DFT results

tetragonal Li2SrSnS4 (No. 121); r2SCAN; largest longitudinal piezoelectric stress constant: 0.39 C/m2; largest longitudinal piezoelectric charge coefficient: 8.5 pC/N; largest shear piezoelectric modulus d: 26.3 pC/N; absolute value of the hydrostatic piezoelectric modulus dh: 0.0 pC/N; maximum longitudinal piezoelectric voltage coefficient: 90.7 mV m/N; highest thickness coupling coefficient k_t²: 2.5 %
MgZr3N (Pm-3m); r2SCAN; root-mean-square displacement of Mg along one axis at 0 K: 0.054 Å; root-mean-square displacement of Zr along one axis at 0 K: 0.038 Å; root-mean-square displacement of N along one axis at 0 K: 0.054 Å
Pd2Ga2Al (P-3m1); r2SCAN; rigidity modulus: 52.1 GPa; modulus of elasticity: 138 GPa; Poisson's ratio σ: 0.33; mass per unit volume: 7.86 g/cm³; K: 132 GPa; universal anisotropy index (5G_V/GR + KV/KR − 6): 0.42
trigonal LiCu2Se2 (No. 164); r2SCAN; average volume of lithium atoms by Bader partitioning: 3.9 Å³; average volume of copper atoms by Bader partitioning: 13.2 Å³; average volume of selenium atoms by Bader partitioning: 28.5 Å³
orthorhombic Zr2N2Te (No. 71); r2SCAN; incompressibility: 117 GPa
LaAlWO6 (P312); B3LYP; calculated width of the largest electronic gap close to EF: 4.898 eV; calculated electronic gap between occupied and empty levels: 4.898 eV
post-perovskite CaPtO3; BEEF-vdW; unit cell dimension a: 3.193 Å; cell parameter along the b axis: 10.047 Å; c lattice constant: 7.462 Å; vs measured: a = 3.126, b = 9.92, c = 7.351 Å (on the paper's own axes)
orthorhombic Cs3Na2Br5 (No. 71); r²SCAN+rVV10 shifted to the HSE06 gap; refractive index n (λ → ∞): 1.69; clamped-ion dielectric permittivity ε(∞): 2.87; index of refraction n for 589 nm light: 1.72; long-wavelength Δn: 0.001; Δn(589 nm): 0.001; Abbe's number: 37
PtIn2 (111) on top of Ni3S2 (21-31); r²SCAN+rVV10; ideal work of separation: 1.04 J/m^2; minimum interfacial distance: 2.47 Å; Φ(PtIn2) − Φ(Ni3S2): -1.11 eV
monoclinic PdSnS4 (No. 12); rVV10; atomic volume: 21 Å³/atom
Y2RhIrZn (Imm2); r2SCAN; zinc 3d occupation number per atom: 9.9; occupied Zn 3d band centre relative to EF: -7.22 eV
cubic CaZr3N4 (No. 221); r2SCAN; minimum plasma energy over polarizations: 6.17 eV; ωp,mid/ωp,max (principal values): 1; total solar absorptance of a smooth, flat surface: 38 %; visible light transmittance of a film 200 nm thick: 10 %; quasi-static Q_LSPR (−ε1/ε2) at 555 nm: 0.06; reflectivity at 555 nm: 19 %